DFT results

When cubic pyrochlore Ca2Ta2O7 is calculated with HSE06, the mean atomic volume is 12.9 A^3/atom. In the lab, it shows a volume of 12.67 Å³/atom (diffraction). We ran HSE06 on anti-ReO3 Cu3N (+1.6% biaxial strain in the (110) plane) and found that its lowest optical-branch frequency at the BZ center (negative for an imaginary mode) is 101.5 cm⁻¹. When Na4NiRhO6 (sodium nickel rhodium oxide) in C2, no. 5 is calculated with HSE06, the largest sphere-integrated Ni moment magnitude is 1.07 μ_B, the largest sphere-integrated Rh moment magnitude is 0.98 μ_B and the largest sphere-integrated O moment magnitude is 0.21 μ_B. We ran PET-MAD-S 1.6 (machine-learned potential) on Hf3GaC2 (hafnium gallium carbide) in P63/mmc, no. 194 and found that its bulk modulus B0 is 162 GPa. We ran HSE06 on Ag2Mo2O7 (silver molybdenum oxide) in P-1, no. 2 (+2% biaxial strain in the (100) plane) and found that its theoretical min. direct gap is 3.513 eV, its strain energy per atom is 1.400 meV/atom and its mean biaxial stress (tension positive) is 0.761 GPa. Experimentally, unstrained Ag2Mo2O7 (P-1) has a smallest direct gap of 2.71 eV (diffuse reflectance). When Mg5Pt6Sb in Immm is calculated with r²SCAN, the maximum ρλ over the transport axes is 32.0 ×10⁻¹⁶ Ω m². When Ta7S12 (tantalum sulfide) in C2/m, no. 12 is calculated with r2SCAN+rVV10, the electron occupation of the 5d subshell per tantalum atom is 3.9, the electron occupation of the 3p subshell per sulfur atom is 4.4 and the centroid of the occupied S 3p PDOS (EF = 0) is -3.95 eV. When ordered Pd2CuIn0.5Ga0.5 in I4/mmm, no. 139 is calculated with PET-OMat-S (machine-learned potential) (remark: without LO-TO splitting), the highest phonon wavenumber at q = 0 (without LO–TO splitting) is 233 cm⁻¹. When HfWO5 (hafnium tungsten oxide) in P-1, no. 2 is calculated with r2SCAN+rVV10, the enthalpy of formation is -2.96 eV per atom. When LaBN2 in P-1, no. 2 is calculated with r²SCAN, the mean polar LO phonon energy is 58 meV. When RbRuF6 (rubidium ruthenium fluoride) in R-3m, no. 166 is calculated with r²SCAN, the average on-site plus induced spin moment μs per Ru is 3 μ_B. When Fr2NaH3 (francium sodium hydride) in I4/mmm, no. 139 is calculated with LDA+SOC (remark: without LO-TO splitting), the highest phonon wavenumber at q = 0 (without LO–TO splitting) is 817 cm⁻¹. When Ir8Zn4GaSi3 in P4/mmm is calculated with r²SCAN, the enthalpy of formation is -0.46 eV per atom. We ran G0W0 from r2SCAN (with r2SCAN's spin-orbit coupling added) on scheelite-type SrMoO4 in I41/a, no. 88 and found that its lowest direct bandgap relative to the fundamental bandgap (one-shot GW with spin-orbit interaction) is 0.00 eV. We ran PBEsol on gillespite I (BaFeSi4O10) and found that its cell length a is 7.512 Å and its c-axis lattice parameter is 16.226 Å. When BaFeSi4O10 (P4/ncc) is measured, a = 7.495, c = 16.05 Å (gillespite, X-ray diffraction). When a (1 0 0) slab of VIr5 intermetallic in Cmmm, no. 65 (5.7 Å film) is calculated with r²SCAN, the surface formation energy is 3.43 J m⁻². We ran r²SCAN on a (1 0 0) slab of V5CrSi2 (vanadium chromium silicide) in P-4m2, no. 115 (outermost layer half a plane of V, subsurface VCrSi) and found that its workfunction is 3.92 eV. We ran PET-OMat-S (machine-learned potential) on Mn2Cu3Al intermetallic in P4mm, no. 99 and found that its VRH shear modulus G is 45.68 GPa, its Young's modulus (Voigt–Reuss–Hill average) is 120.5 GPa, its single-crystal elastic constant C11 is 157.3 GPa, its single-crystal elastic constant C12 is 67.97 GPa, its single-crystal elastic constant C13 is 106.3 GPa and its single-crystal elastic constant C33 is 123.8 GPa. We ran r2SCAN with HSE06 band edges on O on F's site in BaSr3F8 in Pm-3m and found that its zero-phonon line (ZPL) for hole capture at q = -1 is 4.39 eV, its Franck-Condon shift dFC for capture of a hole by a center of charge -1 is 1.43 eV, its mean phonon energy ħω for hole capture at q = -1 is 32 meV, its lower bound on the HR factor for hole capture at charge -1 is 44.3 and its Eem (radiative h⁺ capture, initial charge -1) is 2.96 eV. We ran r2SCAN with HSE06 band edges on a H interstitial defect (H_i) in Ba2LaSbO6 in R-3, no. 148 and found that its E(+1/-1) - E_VBM is 3.92 eV and its E_CBM - E(+1/-1) is 1.93 eV. We ran r²SCAN on Ca2NiIn2 intermetallic in C2/m, no. 12 and found that its Vzz(Ni) is 0.62 ×10²¹ V/m², its asymmetry parameter of the electric field gradient at Ni is 0.55, its absolute value of the nuclear quadrupole coupling constant of nickel is 2.43 MHz and its maximum nickel nuclear quadrupole resonance (NQR) frequency is 1.28 MHz. When Cs5AuPoO2 in P4/mmm, no. 123 is calculated with r2SCAN+rVV10, the effective mass of holes in the a–b plane is 1.6 mₑ and the hole eff. mass (c direction) is 10 mₑ. We ran r²SCAN on a random alloy of Sn0.5Ir0.5O2 in P42/mnm and found that its average nearest-neighbor distance d(Sn–O) is 2.05 Å and its average nearest-neighbor distance d(Ir–O) is 2.00 Å. When Fm-3m PbSe(100) on Pm-3m KMnF3(100) is calculated with r2SCAN+rVV10, the work of separation (WoS) is 0.831 J m⁻², the smallest cross-interface atomic separation is 2.63 Å and the interface dipole is -0.0957 eV.